Calculated properties

## antiperovskite CoNi3N
r²SCAN results
net magnetic moment μ: 0.63 μB/atom

## ReMn3H6 [#166]
r²SCAN+rVV10 results
largest atomic magnetic moment: 3.76 μB
spontaneous magnetization: 0.00 T
min(E_non-FM) − EFM: -356.4 meV per magnetic atom

## antifluorite Na2Se [Fm-3m]
PBEsol results
remark: doubtful
average lattice thermal conductivity at 300 K: 4.513 W/(m·K)
orientation-averaged phonon thermal conductivity at 300 K for isotopically pure material: 4.564 W/(m·K)

## Na6ZnS4 [#186]
r²SCAN results
calculated electronic band gap: 2.75 eV
experiment: band gap = 3.47 eV (diffuse reflectance)

## Ge5Si [#156]
PBE results
calculated minimum direct band gap: 0.343 eV

## LiYS2 [#156]
r²SCAN results
high-frequency dielectric constant ε∞ (r2SCAN): 4.65

## Hg3ZrTe2Br6 [#166]
HSE06 results
calculated minimum direct band gap: 3.26 eV

## Ru2Al3 [#139], with the lattice vectors of W2Al3
LDA (VWN) results
density of states within about 0.2 eV of the Fermi energy: 0.305 states/eV per atom

## Ge2Sb2S5, isolated sheet, bilayer, 180° twist, S above subsurface S
r²SCAN+rVV10 results
bilayer binding energy: 0.296 J/m^2

## CsCl-type RuSi [Pm-3m], +1.5% uniaxial strain along [110]
PET-OMAD-S (machine-learned potential) results
atomic volume: 12.4 Å3/atom

## Tl3AsO3 [#173]
HSE06 results
net magnetic moment μ: 0.00 μB/atom

## Cs2Cu3V2Se8 [#5]
r²SCAN results
crystal density: 4.61 g cm⁻³
formation energy with respect to competing phases: 28 meV per atom
E_coh: 3.68 eV/atom
density of states at the Fermi energy: 0.52 per eV per atom

## LiHg(BF4)F2 [#1]
r²SCAN results
formation energy with respect to competing phases: 43 meV per atom

## B2 muriate of potash
PBEsol results
static dielectric constant ε0: 7.8
experiment: KCl (Fm-3m): static permittivity = 4.8

## BaZnSbF [#129]
PET-OMAD-S (machine-learned potential) results
atomic volume: 23.4 Å3/atom
experiment: volume = 24.08 Å³/atom (293 K, diffraction)

## BaLaPt4Ge4 [#6]
r²SCAN results
crystal density: 11.05 g cm⁻³
E_coh: 5.34 eV/atom
density of states at the Fermi energy: 0.48 per eV per atom